Task: estimate the HSE06+D3 result for RuPoBr6 [P-1] (remark: the magnetic order is undecided).
Answer: net magnetization 0.00 Bohr magnetons per atom

Q: What does r2SCAN give for francium zinc fluoride (Fr2ZnF6) [Fm-3m]?
A: The net magnetization is 0.00 Bohr magnetons per atom.

Task: estimate the PBEsol+SOC result for intermetallic Mn2Bi [P4/nmm] (remark: not the ground state).
Answer: net magnetization 1.67 Bohr magnetons per atom

Task: estimate the r2SCAN+U result for Co3(C2O4)(SeO3)2 [C2/m].
Answer: net magnetization 0.00 Bohr magnetons per atom

Q: What does r2SCAN give for intermetallic Fe3Ir13 [Amm2]?
A: The net magnetization is 0.00 Bohr magnetons per atom.

Task: estimate the r2SCAN result for Sr3MnO4 [Pmmm] (remark: the magnetic order is undecided).
Answer: net magnetization 0.00 Bohr magnetons per atom

Q: What does r2SCAN give for intermetallic VMnFe4 [P2/c]?
A: The net magnetization is 1.86 Bohr magnetons per atom.

Q: What does r2SCAN+U give for MnIrO4 [I41md]?
A: The net magnetization is 0.34 Bohr magnetons per atom.

Q: What does HSE06 give for Ba3Ti3O6(BO3)2 [P-62m]?
A: The net magnetization is 0.00 Bohr magnetons per atom.

Q: What does r2SCAN give for tungsten boride (W3B) [Cmcm]?
A: The net magnetization is 0.00 Bohr magnetons per atom.

Q: What does r2SCAN+U give for Mn3Cr2Ti(PO4)6 [P1]?
A: The net magnetization is 0.19 Bohr magnetons per atom.

Q: What does r2SCAN give for intermetallic UMnGa5 [P4/mmm]?
A: The net magnetization is 0.00 Bohr magnetons per atom.

Q: What does r2SCAN give for La2InGe [Amm2]?
A: The net magnetization is 0.25 Bohr magnetons per atom.

Q: What does r2SCAN+rVV10 give for KNaAl2Te2Se2 [C2/c]?
A: The net magnetization is 0.00 Bohr magnetons per atom.

Task: estimate the SOGGA result for intermetallic Fe3Ni [Immm] (at p = 2 GPa).
Answer: net magnetization 2.05 Bohr magnetons per atom

Task: estimate the LDA result for intermetallic Cr2MoZn12 [I4/m] (fixed Cr2MoAu12 cell).
Answer: net magnetization 0.50 Bohr magnetons per atom

Task: estimate the PBEsol result for tungsten manganese boride (W2MnB4) [Immm].
Answer: net magnetization 0.25 Bohr magnetons per atom

Task: estimate the r2SCAN result for tantalum molybdenum nitride (TaMoN) [P4/nmm].
Answer: net magnetization 0.00 Bohr magnetons per atom

Task: estimate the r2SCAN result for Hf2ZrO3N2 [Cmcm].
Answer: net magnetization 0.00 Bohr magnetons per atom

Q: What does TASK give for Fr2MnI2Cl4 [I4/mmm]?
A: The net magnetization is 0.33 Bohr magnetons per atom.

Task: estimate the r2SCAN result for chromium titanium niobium nitride (CrTi2NbN4) [R3m].
Answer: net magnetization 0.28 Bohr magnetons per atom

Task: estimate the r2SCAN+rVV10 result for AgNiPS4 [P1].
Answer: net magnetization 0.00 Bohr magnetons per atom

Task: estimate the HLE17 result for intermetallic Au7Co [Fm-3m] (remark: not the ground state).
Answer: net magnetization 0.22 Bohr magnetons per atom

Task: estimate the LDA (VWN) result for fcc iron [Fm-3m] (uniaxial [110] strain of -1.5%, laterally clamped).
Answer: net magnetization 2.45 Bohr magnetons per atom
Experiment gives Fe (fcc, Fm-3m) a saturation moment per atom of 2.5 μB (film, metastable fcc, epitaxial, high-spin, lattice constant 3.65 A).

Task: estimate the r2SCAN result for intermetallic ErZnGa [P63mc] (remark: 4f moments left out).
Answer: net magnetization 0.00 Bohr magnetons per atom

Task: estimate the PBEsol result for intermetallic ThScSn [I4/mmm].
Answer: net magnetization 0.00 Bohr magnetons per atom

Task: estimate the r2SCAN result for Hf2CrNi9 [P4/mmm].
Answer: net magnetization 0.21 Bohr magnetons per atom

Q: What does r2SCAN+rVV10 give for RuXeF7 [P21/c]?
A: The net magnetization is 0.00 Bohr magnetons per atom.

Task: estimate the r2SCAN+rVV10 result for thallium cerium indium sulfide (Tl4Ce3InS8) [R-3m].
Answer: net magnetization 0.06 Bohr magnetons per atom

Q: What does rMS-RPBEl give for Fe2AlB2 MAB phase?
A: The net magnetization is 0.58 Bohr magnetons per atom.
When it is measured, the saturation moment per atom is 0.48 μB (2 K, saturation magnetisation).

Q: What does r2SCAN give for BaPt2P3 [P21/c]?
A: The net magnetization is 0.00 Bohr magnetons per atom.

Q: What does r2SCAN+rVV10 give for CsCrP2O2Se5 [P1]?
A: The net magnetization is 0.00 Bohr magnetons per atom.